Formula, Symmetry, System, Method, Remark, Result, measured
AlNa3P2, Ibam, "(010) facet, terminated by Na over P, from the bulk band edges", r²SCAN, -, surface electron affinity 0.95 eV, -
AuNiRb2O4, Cm, -, r²SCAN+U shifted to the HSE06 gap, -, computed onset above band gap 0.50 eV; onset of direct absorption at 10 per μm 3.43 eV; direct absorption at 589 nm 0.00 per μm; efficiency of an ideal solar cell 0.5 μm thick by direct absorption 4.1 %, -
Zr3IrAl3, Cmcm, -, r²SCAN, -, states at the Fermi level 0.57 per eV per atom, -
C8H3Cl2CuNO4, P21/c, -, r²SCAN+rVV10, -, distance to the next valence band of its spin 0.00 eV, -
Pt2PdCs2S4, Fmmm, -, r²SCAN+rVV10 shifted to the HSE06 gap, -, computed onset above band gap 0.01 eV; onset of direct absorption at 10 per μm 3.01 eV; direct absorption at 589 nm 2.7 per μm; efficiency of an ideal solar cell 0.5 μm thick by direct absorption 21.7 %, -
Cs2BaMgI2Br4, I4/mmm, -, DD-r²SCANH, -, computed smallest direct gap 6.487 eV, -
Hg3MgS4, P3m1, -, vdW-DF-cx, -, lowest optical phonon at the zone centre (negative if imaginary) 16.92 cm⁻¹, -
spinel nickel chromite, Fd-3m, -, BEEF-vdW, -, formation energy -1.65 eV per atom, "formation enthalpy = -1375.7 kJ/mol (cubic, 298 K)"
Zn3CaBa3, Cmcm, -, r²SCAN, -, mean Bader charge (Ba) 0.96 e; mean Bader charge (Ca) 1.09 e; mean Bader charge (Zn) -1.32 e, -
In2Zn3S6, P3m1, hole-type charge carriers, r²SCAN + spin-orbit coupling, "The undoped crystal's own electrons and holes change the coefficient by 10 μV/K or more up to 10¹⁹ per cm³ at 600 K and up to 10¹⁹ at 900 K, and the second set's often at heavier doping and lower temperature too. Those values, of which some even have their sign reversed, hang on the gap, and on giving electrons and holes the same relaxation time. r2SCAN usually makes a gap too narrow. HSE06 gives these bands a gap of 0.74 eV", Seebeck coefficient at 600 K (doping 1e+18 per cm³) -49 μV/K; Seebeck coefficient at 600 K (doping 1e+19 per cm³) 349 μV/K; Seebeck coefficient at 600 K (doping 1e+20 per cm³) 203 μV/K; Seebeck coefficient at 600 K (doping 1e+21 per cm³) 27 μV/K, -
VTi7N8, Fm-3m, -, PBEsol, -, formation energy -1.83 eV per atom, -
AlGa4La5, P4/mmm, -, r²SCAN, -, "electrons per atom (filled shells, La 5d) 2.2; band centre from the Fermi level (filled shells, La 5d) -1.88 eV; electrons per atom (filled shells, La 4f) 0.2; band centre from the Fermi level (filled shells, La 4f) -0.98 eV; electrons per atom (filled shells, Ga 4s) 1.2; band centre from the Fermi level (filled shells, Ga 4s) -5.86 eV", -
ScYS3, Pnma, "(100) facet, terminated by 2 S over Y", r²SCAN, -, outer atoms move out from slab middle (S) -0.20 Å, -
Zn2Hg4MgS7, Imm2, -, HSE06, -, computed smallest direct gap 1.347 eV, -
RuFeO4, I41md, -, r²SCAN+U, -, elastic constant (C11) 430 GPa; elastic constant (C12) 36.3 GPa; elastic constant (C13) 148 GPa; elastic constant (C33) 396 GPa; elastic constant (C44) 108 GPa; elastic constant (C66) 25.0 GPa, -
ReB3 (rhenium triboride), R-3m, +3% biaxial strain parallel to (0001), SCAN+rVV10, -, volume 9.3 Å³ per atom, -
SiO2 (silicon dioxide), P6522, -, r²SCAN, -, volume 18.0 Å³ per atom, SiO2 (P3221): volume = 12.56 Å³/atom (diffraction)
Pd8La2B, Amm2, -, r²SCAN, -, "electrons per atom (filled shells, B 2p) 2.3; band centre from the Fermi level (filled shells, B 2p) -3.82 eV", -
AlIn3Cu4Se8, P1, -, r²SCAN, -, volume 23.8 Å³ per atom, -
ScCoKF6, P312, -, HSE06, -, computed band gap 5.22 eV, -
Al2Ni4Li3, P-3m1, -, r²SCAN, -, density 4.98 g/cm³; energy above competing phases 70 meV/atom; cohesive energy 3.66 eV/atom; states at Fermi level 0.35 per eV per atom, -
MgICl, P21/m, -, r²SCAN+rVV10, -, hole mass (along b) 0.27 m_e; hole mass (along c) 2.9 m_e, -
C4H12F4O2Se2Sn2, P-1, at 2 GPa, SCAN+rVV10, -, computed smallest direct gap 4.082 eV, -
Ti2TeS6, C2/m, -, r²SCAN+rVV10, -, mean Bader charge (Ti) 1.86 e; mean Bader charge (Te) 1.33 e; mean Bader charge (S) -0.84 e, -